{"formula": "La2Ir2Si2B", "sg": "C2/m, No. 12", "xc": "r²SCAN", "imaginary part of the interband dielectric function at 3 eV": 11, "imaginary part of the interband dielectric function at 5 eV": 9.9}
{"formula": "Ti3TaC", "sg": "C2/m, No. 12", "xc": "r²SCAN", "color coordinate L*": 76, "CIELAB a* (+ red, − green)": 1, "colour coordinate b*": 3, "chroma (C*_ab)": 3}
{"formula": "PdPt3Ag4", "sg": "C222", "xc": "PET-MAD-S 1.6 (machine-learned potential)", "enthalpy of formation [eV atom⁻¹]": 0.04}
{"formula": "Pt5Sn", "sg": "R32, No. 155", "xc": "r²SCAN", "D(E_F) with spin-orbit interaction [per eV per atom]": 0.68}
{"formula": "Mg2Cd2TeSe3", "sg": "C2, No. 5", "xc": "r2SCAN+rVV10 shifted to the HSE06 gap", "long-wavelength refractive index": 2.33, "high-frequency dielectric constant": 5.41, "real part of the complex refractive index at 589 nm": 2.50, "long-wavelength refractive-index anisotropy": 0.007, "birefringence value (Δn) at λ = 589 nm": 0.011, "absorption threshold for vertical transitions at α = 1 μm⁻¹ [eV]": 2.45}
{"formula": "Hg3In6P5S4", "sg": "I-4m2, No. 119", "xc": "r2SCAN+rVV10", "V/N [A^3/atom]": 26.0}
{"formula": "FeCr2IrO8", "sg": "Cmmm, No. 65", "xc": "r2SCAN+U", "electric field gradient (EFG) V_zz at iron nuclei [×10²¹ V/m²]": -4.43, "electric field gradient (EFG) V_zz at chromium nuclei [×10²¹ V/m²]": -4.16, "asymmetry parameter of the electric field gradient at Cr": 0.23, "abs(C_Q) for Cr [MHz]": 15.1, "highest Cr NQR frequency [MHz]": 7.61}
{"formula": "YTe2", "sg": "C2/m", "xc": "r²SCAN", "density of states within about 0.4 eV of the Fermi energy [states/eV per atom]": 0.373}
{"formula": "CaAu6In2", "sg": "C2/m, No. 12", "xc": "r²SCAN", "abs(C_Q) for In [MHz]": 125, "highest In NQR frequency [MHz]": 19.6}
{"formula": "FeSi-type CrGe", "case": "double counting: fixed, bands: r2scan, kelvin: 600", "xc": "r2SCAN+DMFT at 600 K with a fixed double counting, paramagnetic", "charge gap of the paramagnetic DMFT solution [eV]": 0.0, "largest screened local moment along one axis from paramagnetic DMFT [μB]": 0.78, "largest instantaneous local magnetic moment along one axis from DMFT [μB]": 2.14}
{"formula": "Ag2SO3", "sg": "P21/c, No. 14", "case": "Cd substitutional on Ag, site 4e at 0.37 0.11 0.56, in the growth that favours it most", "xc": "r2SCAN with HSE06 band edges", "energy of defect formation with the Fermi level at the gap centre [eV]": 1.90}
{"formula": "Fd-3m LuRh2(111) on C2/c CaAl4O7(100)", "xc": "r2SCAN+rVV10", "remark": "this method failed a lab check: work of separation", "W_sep [J m-2]": 1.98}
{"formula": "(110) Ti3Zn3N surface", "sg": "Fd-3m, No. 227", "case": "terminated by Ti2Zn3N over Zn", "xc": "r²SCAN", "electron work function [eV]": 3.91}
{"formula": "Cs4Cu3F10", "sg": "C2, No. 5", "case": "at 300 K", "xc": "r²SCAN", "κ_L ∥ a (within one 100 nm grain) [W/(m·K)]": 0.65, "phonon thermal conductivity in the b direction inside one 100 nm grain [W/(m·K)]": 0.68, "κ_L along c in a single 100 nm grain [W/(m·K)]": 0.57}
{"formula": "Nb2WAl3", "sg": "R-3m, No. 166", "xc": "r²SCAN", "phonon-limited basal-plane resistivity at 300 K [uOhm cm]": 73.31, "phonon-limited resistivity along the c axis at 300 K [uOhm cm]": 46.91, "EPC constant λ": 0.846, "electronic mean free path at T = 300 K [nm]": 2.623}
{"formula": "LaPd7Cu5", "sg": "Imm2, No. 44", "xc": "r²SCAN", "Cu–Cu nearest-neighbor distance [Å]": 2.49, "shortest Pd–Cu bond length [Å]": 2.54, "shortest La–Pd bond length [Å]": 3.02}
{"formula": "Zr2Ru3Al", "sg": "P4/mmm, No. 123", "xc": "r²SCAN", "maximum ρλ over the transport axes [×10⁻¹⁶ Ω m²]": 16.0}
{"formula": "Ca2Pt3CuSi4", "sg": "P-4m2, No. 115", "xc": "r²SCAN", "Ca 3d projected DOS at the Fermi level (states/eV per Ca atom)": 0.36, "Pt 5d projected DOS at the Fermi level (states/eV per Pt atom)": 0.25, "Cu 3d projected DOS at the Fermi level (states/eV per Cu atom)": 0.15, "Si 3p projected DOS at the Fermi level (states/eV per Si atom)": 0.43}
{"formula": "Ag2HfAs2O6", "sg": "C2/m, No. 12", "case": "valence-band holes", "xc": "r2SCAN + spin-orbit coupling", "max. power factor/τ (T = 300 K) [×10¹⁰ W/(m K² s)]": 4.5, "max. power factor/τ (T = 600 K) [×10¹⁰ W/(m K² s)]": 12, "max. power factor/τ (T = 900 K) [×10¹⁰ W/(m K² s)]": 20}
{"formula": "Sn4S6SeTe", "sg": "P3m1, No. 156", "case": "on the lattice of Zr4S6SeTe", "xc": "r2SCAN+rVV10", "density of states within about 0.4 eV of the Fermi energy [states/eV per atom]": 0.149}
{"formula": "ZrTaNbSb", "sg": "I4/mmm", "xc": "SOGGA", "density of states within about 0.2 eV of the Fermi energy [states/eV per atom]": 0.672}
{"formula": "Bi2Ge2Se5", "sg": "P-3m1, No. 164", "xc": "HSE06 + spin-orbit coupling", "relaxation-time-normalized electrical conductivity of the undoped crystal at 300 K [×10¹⁸ per Ω m s]": 0.00043, "relaxation-time-normalized electrical conductivity of the undoped crystal at 600 K [×10¹⁸ per Ω m s]": 0.076, "relaxation-time-normalized electrical conductivity of the undoped crystal at 900 K [×10¹⁸ per Ω m s]": 0.56}
{"formula": "BaEr2NiO5", "sg": "Immm", "xc": "r2SCAN+U", "V/N [A^3/atom]": 13.4, "measured": "volume 13.45 Å³/atom (diffraction)"}
{"formula": "HfZrW2C4", "sg": "C2/m", "case": "(010) surface, 4.7 Å film", "xc": "r²SCAN", "⟨d_NN⟩ [Å]": 2.125, "z_max − z_min of the slab's atomic positions [Å]": 3.226, "minimum interatomic distance [Å]": 2.049}